Simulation summary

With GLLB-SC, we obtain for BaCa5O6 in C2/m a calculated bandgap energy of 6.52 eV.
Calculations on MgVGe in P4/nmm with HSE06 yield a calculated bandgap energy of 0.00 eV.
Calculations on C6H6ClNO2 in P21/m with HSE06 yield a calculated bandgap energy of 3.69 eV.
With HSE06, we obtain for RbAuPo in Cmcm a calculated bandgap energy of 2.04 eV.
With HSE06, we obtain for the random-alloy phase of As2S2.25O0.75 in P21/c (remark: The cell didn't keep the structure that is given, since its atoms lie 0.36 Å (rms) from their sites, so its values are those of a distorted form) a calculated bandgap energy of 3.00 eV.
Calculations on RbNaCuBr4 in P-1 with r²SCAN+U+rVV10 yield a calculated bandgap energy of 0.91 eV.
Calculations on La3SbAsN in P21/m with r²SCAN+rVV10 yield a calculated bandgap energy of 0.09 eV.
With HSE06, we obtain for β-cristobalite-type GeO2 in I-42d a calculated bandgap energy of 5.86 eV. When GeO2 (amorphous) is measured, the optical gap is 5.6 eV (absorption edge, fused glass).
Calculations on Sr5Bi2Sb2 in Cmce with HSE06 yield a calculated bandgap energy of 0.31 eV.
With PBEsol, we obtain for CaRhNiGe2 in I-4m2 (on the lattice of CaRhNiSi2) a calculated bandgap energy of 0.00 eV.
With r2SCAN, we obtain for YCu2GaSi in I4mm a calculated bandgap energy of 0.00 eV.
With HSE06, we obtain for MgCd2ZnTe4 in I-42m a calculated bandgap energy of 2.06 eV.
Calculations on a (10-11)-oriented slab of AlP3 (≈10 Å thick, Al → Ge substitution at the outermost Al sites) with HISS yield a calculated bandgap energy of 0.00 eV.
With HSE06, we obtain for scheelite-type CaMoO4 in I41/a a calculated bandgap energy of 4.89 eV. In the lab, it shows a band gap of 4.76 eV (single crystal, optical absorption edge).
Calculations on RbAuSe in Cmcm with HSE06 yield a calculated bandgap energy of 2.67 eV.
With HSE06, we obtain for GeSbS in C2/m a calculated bandgap energy of 0.00 eV.
With HSE06, we obtain for Ta2Ni2AlIn in P-4m2 (on the lattice of Ta2Pt2AlIn) a calculated bandgap energy of 0.29 eV.
Calculations on Sc6IrO12 in R-3 with GW (G₀W₀@r²SCAN) yield a calculated bandgap energy of 1.88 eV.
With r2SCAN, we obtain for YFeO3 in R-3c a calculated bandgap energy of 0.00 eV. As measured, YFeO3 (Pnma) has a band gap of 2.6 eV (n-type).
With HSE06, we obtain for FrY(SeO4)2 in P-3 a calculated bandgap energy of 6.20 eV.
With r2SCAN, we obtain for FeIrCuZn in F-43m a calculated bandgap energy of 0.00 eV.
Calculations on Cd2AuGaSe4 in I-42m with HLE17 yield a calculated bandgap energy of 0.68 eV.
With HSE06, we obtain for HfWSe2Te2 in P-6m2 a calculated bandgap energy of 0.00 eV.
Calculations on RaBa2HfO5 in P4mm with r2SCAN yield a calculated bandgap energy of 3.14 eV.